Simulation summary

We ran r2SCAN on BiInTe3 (R-3m, No. 166) and found that its ε_inf is 20.02.

When Pr5Ru2O12 (C2/m, No. 12) is calculated with r2SCAN, the density is 6.44 g/cc and the energy relative to competing phases is -34 meV/atom.

We ran r²SCAN+rVV10 on TlAlSe2 (I4/mcm, No. 140) and found that its density is 6.25 g/cc and its cohesion energy is 3.75 eV/atom.

We ran PBEsol on cubic SrF2 (Fm-3m) (at 3 GPa) and found that its V/N is 15.3 Å³ per atom. Experimentally, SrF2 (Fm-3m) at ambient pressure has a volume of 15.54 Å³/atom (diffraction).

We ran HSE06 on ordered Au2Se0.5S0.5 (P-43m, No. 215) and found that its computed bandgap is 3.07 eV.

When Eu2TeBr2 (P-3m1, No. 164) is calculated with r²SCAN+rVV10, the computed smallest direct gap is 0.54 eV.

We ran PBEsol on ordered PbHf0.5Ti0.5O3 (Pmm2, No. 25) and found that its average electronic part of the relative permittivity is 6.581 and its zero-frequency electronic refractive index (directional average) is 2.565.

When Ho3RhAu2Cd3 (P-62m, No. 189) (element: H) is calculated with r2SCAN (remark: 4f levels left out), the average binding energy E_b of H in the voids of the host lattice is 0.24 eV/atom, the relative volume change on filling with hydrogen is 3.2 %, the moles of H atoms taken up per mole of host formula units is 2, the ΔE vs. competing phases (H-filled host) is 66 meV/atom and the absolute value of the volume change per inserted hydrogen atom is 3.2 Å³.

We ran r²SCAN+rVV10 on LuAsOBr (P-3m1) and found that its density is 6.68 g/cc, its energy relative to competing phases is 14 meV/atom and its cohesion energy is 5.38 eV/atom.

When Cd2SnO4 (Pbam) is calculated with r2SCAN, the electron effective mass is 0.19 m₀. In the lab, Cd2SnO4 (phase not stated) shows an electron mass of 0.22 m_e (film, 2.8e+20 carriers per cm³, degenerate n-type, varies with carrier density).

When 2H-silver gallate is calculated with PBEsol (remark: without LO-TO splitting), the highest Γ-point phonon frequency is 686 1/cm. In experiments on AgGaO2 (3-layer polytype, R-3m), the highest zone-centre phonon is 674 cm⁻¹ (powder, Raman).

When a neutral Zr vacancy in monoclinic ZrO2 (P21/c) (24-atom cell) is calculated with HSE06, the computed largest eigenvalue gap in the neighborhood of the Fermi level is 2.724 eV, the computed HOMO-LUMO gap is 0.000 eV, the net spin magnetisation per cell is 4 μ_B and the maximum spin magnetic moment on a single atom is 0.771 μ_B. When undoped ZrO2 (P21/c) is measured, the band gap is 5.5 eV.

When BaBe2P2 (I4/mmm, No. 139) (temperature: 600, doping: 20) is calculated with a relaxation time of 10 fs in r²SCAN with spin-orbit coupling, the maximum n-type power factor at 600 K (τ = 10 fs) is 18.0 μW/(cm K²) and the maximum p-type power factor at 600 K (τ = 10 fs) is 36.1 μW/(cm K²).

We ran r²SCAN+U on Ra2HfWO6 (I4/mmm, No. 139) and found that its modulus of rigidity is 83 GPa and its Young's modulus E is 214 GPa.

We ran r²SCAN+rVV10 on Sn3IrPO4 (R3, No. 146) and found that its V/N is 15.2 Å³ per atom.

We ran r2SCAN on PdAl12 (Cmmm, No. 65) and found that its V/N is 16.3 Å³ per atom.

We ran anisotropic Eliashberg theory in PBEsol on AgTeS (P2_13, No. 198) and found that its T_c obtained by solving the anisotropic Eliashberg equations is 5.5 K.

We ran r2SCAN on Re2CuAl2 (I4/mmm, No. 139) and found that its net spin moment is 0.00 μ_B/atom.

We ran PBE on EuNi12B6 (R-3m, No. 166) and found that its density is 7.82 g/cc, its cohesion energy is 5.45 eV/atom and its electronic DOS g(E_F) is 0.62 per eV per atom. Experimentally, it has a density of 7.84 g/cm³ (SrNi12B6 type, calculated from unit cell, X-ray diffraction).

When C (Fd-3m) (at 4 GPa) is calculated with PET-OMAD-S (machine-learned potential), the Voigt–Reuss–Hill shear modulus is 477.8 GPa, the isotropic Young's modulus in the Voigt–Reuss–Hill (VRH) scheme is 1053 GPa, the elastic stiffness constant C11 is 981.1 GPa, the elastic stiffness constant C12 is 169.6 GPa, the elastic stiffness constant C44 is 533.0 GPa and the ν_H is 0.101. In the lab, C (Fd-3m) at ambient pressure shows a C12 of 124 GPa (single crystal, 300 K). In the lab, C (diamond, Fd-3m) at ambient pressure shows a shear modulus of 535 GPa, a Young's modulus of 1200 GPa (natural diamond), a C11 of 1076 GPa (single crystal, 298 K, adiabatic), a C44 of 550 GPa and a Poisson's ratio of 0.07 (CVD).

When a ZrTi2NbN4(11-20) slab (R3m, No. 160) (slab thickness = 7.7 Å) is calculated with PBEsol, the specific surface energy is 2.78 J m-2.

We ran r²SCAN+rVV10 on CaC2O4 (calcium ethanedioate) (P4_2/mnm, No. 136) and found that its net spin moment is 0.00 μ_B/atom.

We ran r²SCAN+rVV10 on CsSb (cesium monoantimonide) (P2_12_12_1, No. 19) and found that its bulk modulus K is 14 GPa.

When antifluorite disodium sulfide (Fm-3m, No. 225) ((001) biaxial strain, ε = +1%) is calculated with GW (G₀W₀@PBE), the computed bandgap is 4.09 eV.